Values from experiment

FeWClO4 (P4/nmm, 14 atoms per cell, diffraction) | experimental | unit-cell volume 234.9 Å³
Cs2AgBiBr6 (Fm-3m, Z = 4) | experimental | unit-cell volume 1432 Å³
BaAl2O4 (hexagonal P6_3, P63, Z = 8, 298 K) | experimental | unit-cell volume 831.4 Å³
GdTiGe (I4/mmm, Z = 4, diffraction) | experimental | unit-cell volume 257.2 Å³
Ba3SiO5 (I4/mcm, Z = 4, diffraction) | experimental | unit-cell volume 598.2 Å³
LiSrNiF6 (P-31c, Z = 2, Guinier-de Wolff X-ray powder diffraction) | experimental | unit-cell volume 235.1 Å³
C6H7N2S (P-1, 32 atoms per cell, 293 K, diffraction) | experimental | unit-cell volume 341 Å³
PrRhAl4Si2 (P4/mmm, 8 atoms per cell, powder X-ray diffraction) | experimental | unit-cell volume 143 Å³